Computed values

cobalt palladium arsenide (CoPdAs6) in No. 12 was studied in HSE06, where its computed energy gap equals 0.00 eV.
Within HSEsol, ordered Sn0.5Ge0.5(10-10) surface in No. 194 (11.2 Å film, hydrogen-capped) is found to have a computed energy gap of 0.94 eV.
L10-ordered FePt was studied in GAM (remark: not the ground state), where its computed energy gap equals 0.00 eV.
Within HSE06, Cs3CaCr2Br9 in P-3m1 is found to have a computed energy gap of 1.51 eV.
Within HSE06, strontium calcium iridium oxide (Sr3CaIrO6) in No. 167 is found to have a computed energy gap of 1.35 eV.
Within HSE06, vanadium germanide (V8Ge) in No. 139 is found to have a computed energy gap of 0.00 eV.
Within HSE06, BaHI in P4/nmm is found to have a computed energy gap of 3.58 eV.
Within BLYP, spinel Cr2ZnSe4 is found to have a computed energy gap of 0.22 eV. As measured, it has an optical gap of 1.28 eV (at room temperature, by optical measurement, on a single crystal).
C16H14N4OS in P-1 was studied in r2SCAN+rVV10, where its computed energy gap equals 3.06 eV.
tetragonal HgO was studied in HSE06, where its computed energy gap equals 0.00 eV. As measured, HgO (Pnma) has a band gap of 2.2 eV (at an unstated temperature).
Within r2SCAN, Y2Re3Al intermetallic in No. 194 is found to have a computed energy gap of 0.00 eV.
Within HSE06, VThO4F in No. 12 is found to have a computed energy gap of 4.65 eV.
Within HSE06, LuFCl2 in C2/c (at 8 GPa) is found to have a computed energy gap of 6.40 eV.
The (001) surface of strontium bismuth arsenide (SrBiAs) in No. 63 (4.3 Å film) was studied in SG4, where its computed energy gap equals 0.00 eV.
A slab model of the (11-20) surface of scandium molybdenum carbide (ScMoC2) (about 8 Å thick (on the ordered crystal's own axes), with Lu for the outermost Sc) was studied in HISS, where its computed energy gap equals 0.00 eV.
Within HSE06, Ba3MgO in Pm-3m (+2% biaxial strain in the (001) plane) is found to have a computed energy gap of 0.00 eV.
Within r2SCAN, scandium tantalum boride (ScTaB3) in No. 63 is found to have a computed energy gap of 0.00 eV.
Within r2SCAN, ScMg4Pd5 intermetallic in No. 123 is found to have a computed energy gap of 0.00 eV.
Within HSE06, ordered Hf0.5Zr0.5NiCuAl in No. 164 (2 + 2 superlattice) is found to have a computed energy gap of 0.00 eV.
magnesium aluminum silicide (Mg2AlSi2) in No. 71 (-1.6% uniaxial strain along [010]) was studied in r2SCAN, where its computed energy gap equals 0.00 eV.
Within r2SCANh, ordered Mg0.25Zn0.75Se0.5Te0.5 in No. 25 is found to have a computed energy gap of 2.29 eV.
Ag5SbO5 in No. 12 was studied in HSE06, where its computed energy gap equals 0.93 eV.
calcium gallium aluminum germanide (Ca3GaAlGe2) in No. 44 was studied in r2SCAN, where its computed energy gap equals 0.00 eV.
orthorhombic CaZrO3 in Pnma was studied in HSE06, where its computed energy gap equals 5.59 eV.